First-principles data

When MgSiO3 (R-3c) is calculated with DFT (PBEsol), the shear modulus (Hill average) is 59.23 GPa, the Young's modulus (Hill average) is 150.2 GPa, the elastic constant C11 is 256.0 GPa, the elastic constant C12 is 91.09 GPa and the elastic constant C13 is 44.92 GPa. Measurements on MgSiO3 (perovskite, Pnma) find a shear modulus of 184.2 GPa (298 K, Voigt-Reuss-Hill average). Measurements on MgSiO3 (phase not stated) find a Young's modulus of 90 GPa (ceramic).
We ran PET-OMAD-S (machine-learned potential) on NiAsSe (P213) and found that its longitudinal speed of sound in a polycrystal is 5.051 km/s, its transverse speed of sound in a polycrystal is 2.763 km/s and its elastic Debye temperature is 363.0 K.
We ran DFT (PBE) on AgCa9 (Cmcm) and found that its density is 1.99 g/cm³, its energy above competing phases is 22 meV/atom, its cohesive energy is 2.03 eV/atom and its states at Fermi level is 1.25 per eV per atom.
We ran DFT (PBEsol) on cubic antiperovskite MgCNi3 (biaxial ε_∥ = -3.6%, (001) plane) and found that its resistivity times mean free path, ρλ (along c) is 10.34 10⁻¹⁶ Ω m², its energy relative to the unstrained cell is 37.68 meV/atom and its mean in-plane stress, positive in tension is -16.98 GPa.
We ran DFT (PBE) on Pt3Gd (Pm-3m) and found that its largest atomic moment is 6.94 μB, its magnetisation is 0.00 T, its size of the spin polarisation at Fermi level is 0.0 % and its lead of parallel spins over the best other order is -4 meV per magnetic atom.
When K3AuPb4 (Pmmn) is calculated with hybrid DFT (HSE06), the calculated band gap is 0.44 eV.
We ran r2SCAN+rVV10 on Th2Se3S (P21/m) and found that its shear modulus is 39 GPa.
When Ca3BN3 (P4/mmm) (biaxial ε_∥ = -3.6%, (001) plane) is calculated with SevenNet-l3i5 (machine-learned potential), the volume is 14.2 Å³/atom. In the lab, unstrained Ca3BN3 (P4/mmm) shows a volume of 14.78 Å³/atom (diffraction).
We ran r2SCAN+rVV10 on HgK6TeSe3 (P63mc) and found that its net magnetic moment is 0.00 μB/atom.
When Hg2Sb4O5Br4 (C2/c) is calculated with an independent-particle absorption spectrum (r2SCAN, shifted to HSE06's gap), the birefringence at 589 nm is 0.371, the refractive index at 589 nm is 2.31 and the calculated height of the onset of absorption above the band gap is 0.27 eV.
We ran DFT (PBEsol) on Al2W3TiC2 (P3m1) and found that its phonon-limited resistivity at 300 K is 29.9 μΩ cm.
We ran hybrid DFT (HSE06) on monoclinic GaInO3 and found that its calculated band gap is 3.51 eV. Measurements on it find a band gap of 3.3 eV (β-Ga2O3 type, approximate).
When ScAlN2 (R3m) is calculated with DFT (PBEsol), the bulk modulus is 166 GPa.
When MnKBr4 (I41/a) is calculated with DFT (r2SCAN), the volume is 34.5 Å³/atom.
We ran PBEsol, Reuss's bound at 300 K on RhLaGeSi (Cmcm) and found that its Reuss bulk modulus at 300 K by PBEsol is 111 GPa.
We ran LAK on zinc-blende AlAs (F-43m) (+2.25% uniaxial strain along [111]) and found that its energy relative to the unstrained cell is 5.211 meV/atom and its uniaxial stress, positive in tension is 3.152 GPa.
When Sn2MgSrO6 (C2/m) is calculated with hybrid DFT (HSE06), the volume is 15.0 Å³/atom.
When Hf2PbO5 (Amm2) is calculated with DFT (PBE), the density is 9.23 g/cm³, the energy above competing phases is 55 meV/atom and the cohesive energy is 6.74 eV/atom.
We ran r2SCAN+rVV10 on InBaKBr4 (Cc) and found that its formation energy is -1.85 eV/atom.
When layered RhLiO2 (R-3m) is calculated with DFT (LDA), the calculated smallest direct gap is 1.383 eV.
When Fe5CoP2 (C2) is calculated with DFT (r2SCAN), the largest atomic moment is 2.79 μB, the magnetisation is 1.66 T, the size of the spin polarisation at Fermi level is 47 % and the lead of parallel spins over the best other order is 30 meV per magnetic atom.
When Al2HfMg (P4/mmm) is calculated with DFT (r2SCAN), the density is 5.95 g/cm³, the cohesive energy is 4.11 eV/atom and the states at Fermi level is 0.274 per eV per atom.
We ran DFT (PBE) on AlV2B6 (Cmmm) and found that its net magnetic moment is 0.00 μB/atom.
We ran DFT (PBE) on BeNi3TmB (P6/mmm) and found that its density is 8.65 g/cm³, its energy above competing phases is -8 meV/atom and its states at Fermi level is 0.34 per eV per atom.
When γ-MnO2H is calculated with PBEsol+DMFT at 600 K, the magnetic ions' share of the states at the poorer edge of the gap by DMFT, taken as 0 if there is no gap or a wide band sets it is 67 % and the mean lasting moment of the Mn atoms by DMFT is 3.9 μB.
When V2ZnO4 (I41/a) is calculated with r2SCAN+U, the volume is 10.6 Å³/atom. When V2ZnO4 (Fd-3m) is measured, the volume is 10.62 Å³/atom (diffraction).
We ran a learned potential, quasi-harmonic to first order, on a structure that the potential relaxed and DFT didn't on Bi3Mg4Na4Sb (Pmc21) and found that its mean linear thermal expansion at 300 K by a learned potential is 21.1 10⁻⁶/K, its mean Grüneisen parameter at 300 K by a learned potential is 1.34, its thermal pressure coefficient at 300 K by a learned potential is 1.97 MPa/K, its thermal expansion along a at 300 K by a learned potential is 20.3 10⁻⁶/K, its thermal expansion along b at 300 K by a learned potential is 13.1 10⁻⁶/K and its thermal expansion along c at 300 K by a learned potential is 29.8 10⁻⁶/K.
When BN (P63/mmc) is calculated with the Bethe-Salpeter equation (on r2SCAN's bands, from G0W0's gap), the calculated photon energy of the first bright exciton (counted from G0W0's gap) is 5.67 eV.
We ran PBEsol on HSE06 bands + spin-orbit coupling on cassiterite (SnO2) (input structure in space group 58, Pnnm) and found that its electron mobility at 300 K (mean over directions) is 338.0 cm²/(V s), its electron mobility at 300 K (in the basal plane) is 288.2 cm²/(V s) and its electron mobility at 300 K (along c) is 437.5 cm²/(V s). When it is measured, the electron mobility is 240 cm²/(V s) (single crystal, 295 K, Hall mobility, Hall effect), the electron mobility is 250 cm²/(V s) (bulk, approximate value) and the electron mobility is 240 cm²/(V s) (rutile, single crystal, 300 K, Hall mobility).
When MoN (P-6m2) is calculated with DFT (r2SCAN), the density is 9.11 g/cm³, the cohesive energy is 5.67 eV/atom and the states at Fermi level is 0.53 per eV per atom. Experimentally, MoN (hexagonal) has a density of 9.2 g/cm³ (298 K).
We ran DFT (PBEsol) on wurtzite MgS (remark: without LO-TO splitting) and found that its highest zone-center phonon frequency is 337 cm-1. Measurements on MgS (Fm-3m) find a highest zone-centre phonon of 240 cm⁻¹ (infrared spectroscopy).
When IrCuAl3 (P3m1) is calculated with DFT (r2SCAN), the bulk modulus is 145 GPa.